Calculated properties

HfPN3 (C2/c), at 600 K by r²SCAN -> phonon frequency below which 50% of the heat is carried 72 cm⁻¹, phonon frequency below which 90% of the heat is carried 486 cm⁻¹
barium zinc oxide (P3_121) by r²SCAN (remark: without LO-TO splitting) -> highest Γ-point phonon frequency 629 cm⁻¹
2H-WSe2 (P63/mmc), +2.25% shear strain between [1-100] and [11-20] by GGA-PBEsol -> hole conductivity effective mass (directional harmonic mean) 0.886 m_0; vs lab value: WSe2 (monolayer, P63/mmc): hole mass 0.45 m_e (monolayer, temperature dependence of Shubnikov-de Haas oscillation amplitude)
Ag2CdAlTe4 (I-42m), no spin by r²SCAN+rVV10 -> incompressibility 47 GPa
Ge3Te2Se (P-3m1), holes by HSE06 + spin-orbit coupling -> 900 K Seebeck coefficient when doped to 1e+18 carriers per cubic centimeter 125 uV/K, 900 K Seebeck coefficient when doped to 1e+19 carriers per cubic centimeter 244 uV/K, 900 K Seebeck coefficient when doped to 1e+20 carriers per cubic centimeter 204 uV/K, 900 K Seebeck coefficient when doped to 1e+21 carriers per cubic centimeter 96 uV/K
YPa2S3 (I4/mmm) by r²SCAN -> magnetisation μ0M 0.054 T, spin polarization ratio at the Fermi level 34 %
Hf2ZrSn2Se10 (P-3m1), +2% biaxial strain in the (0001) plane, other dimensions held by r²SCAN -> calculated Eg (direct) 1.395 eV
magnesium tungsten oxide (P2/c), holes in the valence band by r²SCAN + spin-orbit coupling -> maximum power factor divided by relaxation time at room temperature 11 ×10¹⁰ W/(m K² s), maximum power factor divided by relaxation time at 600 K 27 ×10¹⁰ W/(m K² s), maximum power factor divided by relaxation time at 900 K 38 ×10¹⁰ W/(m K² s)